Simulation summary

compound, space group, case, method, atomic volume [Å3/atom], measured
Al₃As₂Sb, "Cm, #8", -, PET-OMAD-S (machine-learned potential), 24.9, -
Ca-Pd-Sn compound CaPd₂Sn, "Fm-3m, #225", -, PBE, 19.5, -
ordered Sn₀.₂₅Si₀.₇₅, "P3m1, #156", -, GFN1-xTB (tight binding), 24.1, -
wurtzite CdSe, "P6₃mc, #186", -, BLYP+D3(BJ), 29.1, volume 28.05 Å³/atom (diffraction)
NbNi₄Be₂Si₂ (niobium nickel beryllium silicide), "I4/mmm, #139", -, r²SCAN, 10.9, -
WC-type VN, P-6m2, -, PBEsol, 8.3, VN (Fm-3m): volume 8.77 Å³/atom (diffraction)
hcp Li, P63/mmc, -3% uniaxial strain along [0001], r²SCAN, 20.7, "unstrained Li (P63/mmc): volume 21.34 Å³/atom (78 K, diffraction)"
ordered Rb₀.₆K₀.₄I, "C2/m, #12", -, r²SCAN, 54.1, -
K₂Os₃O₈ (potassium osmium oxide), "C2/m, #12", -, r2SCAN+rVV10, 14.2, -
LiIr(SO₄)₂, "C2/m, #12", -, PBEsol, 11.3, -
Ti₄Al₂CN, "P-3m1, #164", -, r²SCAN, 13.5, -
NaCr₅S₈ (sodium chromium sulfide), "P2/m, #10", -, r²SCAN, 18.5, -
Li-Au-Sn compound Li₂AuSn, "F-43m, #216", -, r²SCAN, 17.0, volume 16.68 Å³/atom (diffraction)
KSnP (potassium tin phosphide), "R-3m, #166", -, r2SCAN+rVV10, 29.0, -
InScN2, R3m, -, PBEsol, 14.8, -
KN3, R-3m, -, HSE06, 20.9, KN3 (I4/mcm): volume 16.62 Å³/atom (diffraction)
FeSO5, P-1, -, r2SCAN+U, 17.8, -
Ta-W-Re compound TaWRe, "Cmmm, #65", -, r²SCAN, 16.1, -
C15 ScAl₂, -, -, PBEsol+SOC, 17.8, -
CsAgTe (cesium silver telluride), "Pmma, #51", -, r2SCAN+rVV10, 39.5, -
Ba2SiTe4, P21/m, -, r2SCAN+rVV10, 37.1, -
Ba3Mn4Rh2As6, I4/mmm, -, r²SCAN, 22.7, -
ordered TaAs₀.₇₅P₀.₂₅, "C2, #5", -, PET-OMAD-S (machine-learned potential), 16.7, -
Mn₂O₅ (manganese oxide), "Cmmm, #65", -, r2SCAN+U, 11.3, -